DFT results

## cubic double perovskite PMW, constrained to the Ba2MgWO6 lattice
DFT-r2SCAN results
mean distance to the nearest neighbour: 2.145 Å
mean distance from the Pb site to its 12 nearest neighbours: 2.870 Å

## Sr2VSbO6 (Cmc2_1)
a learned potential, harmonic, on a structure that the potential relaxed and DFT didn't results
lowest optical phonon at Γ (negative if imaginary) by a learned potential: 78 cm⁻¹
highest phonon at Γ without the LO shift by a learned potential: 859 cm⁻¹
lowest phonon among the waves that double the cell (negative if imaginary) by a learned potential: -40 cm⁻¹
most imaginary phonon (negative, or 0 if there is none) by a learned potential: -40 cm⁻¹
top of the phonon spectrum by a learned potential: 913 cm⁻¹

## Mg2Ir3Ge (P63/mmc)
PBEsol with the coupling to phonons results
Sommerfeld coefficient γ: 25.93 mJ/(mol K²)

## CuAu-ordered InGaP2 (P-4m2), -1.5% biaxial strain in the (001) plane
rev-vdW-DF2 results
energy relative to the unstrained cell: 3.576 meV/atom
mean in-plane stress, positive in tension: -1.643 GPa

## LiAsO3 (R3c)
DFT-r2SCAN results
volume: 9 Å³/atom
expt.: LiAsO3 (R-3): volume = 9.48 Å³/atom (diffraction)

## LuPtSi (lutetium platinum silicide) (P-6m2)
DFT-PBEsol results
density: 12.41 g/cm³
states at Fermi level: 0.44 per eV per atom

## intermetallic PtZnAl4, (100) slab, ~9 Å thick, outermost Al replaced by In
DFT (LDA) results
density of states within about 0.2 eV of the Fermi level: 0.484 states/eV per atom

## palladous chloride (PdCl2) (C2/m)
optB86b-vdW results
density: 4.27 g/cm³
energy above competing phases: 41 meV/atom
expt.: PdCl2 (phase not stated): density = 4 g/cm³ (291 K)

## NiTi2S4 (C2/m)
DFT-PBE results
bulk modulus: 89 GPa

## LiBaInP2 (lithium barium indium phosphide) (P2/m)
DFT-PBE results
density: 4.24 g/cm³
cohesive energy: 3.32 eV/atom

## Ag2Te (P21/c)
DFT-HSE06 results
net magnetic moment: 0.0 μB/atom

## intermetallic CoNi14In7 (Amm2), double counting: fixed, kelvin: 600
PBEsol+DMFT at 600 K with a fixed double counting, paramagnetic results
paramagnet's gap by DMFT: 0.0 eV
mass enhancement by DMFT: 1.9
electronic heat capacity coefficient γ by DMFT, per formula unit: 88.5 mJ/(mol K²)
paramagnet's largest lasting local moment along one axis by DMFT: 1.0 μB
largest instantaneous local moment along one axis by DMFT: 1.60 μB

## uranium boron carbide (UBC) (Cmcm)
DFT-r2SCAN results
density: 11.88 g/cm³
energy above competing phases: -41 meV/atom
cohesive energy: 6.94 eV/atom
states at Fermi level: 0.54 per eV per atom

## tetragonal zirconium(IV) oxide, uniaxial strain ∥ [110]: +2%
GW (G0W0@LDA) results
calculated smallest direct gap: 5.684 eV
expt.: ZrO2 (tetragonal, P42/nmc): smallest direct gap = 5.87 eV (film, nanostructure, 5 nm layers in Al2O3 nanolaminate, Al2O3 absorption subtracted, optical transmission and reflection)

## intermetallic MoRu2Al (P4/mmm)
SevenNet-0 (machine-learned potential) results
elastic constant C44: 32.31 GPa
Poisson's ratio (Hill average): 0.432
longitudinal speed of sound in a polycrystal: 5.763 km/s
transverse speed of sound in a polycrystal: 1.997 km/s
elastic Debye temperature: 278.6 K

## zirconium(IV) telluride (ZrTe2) (Pa-3)
PBE+D3(BJ) results
formation energy: -0.6 eV/atom
expt.: ZrTe2 (P-3m1): formation enthalpy = -294.1 kJ/mol (powder, 298.15 K, fluorine combustion calorimetry)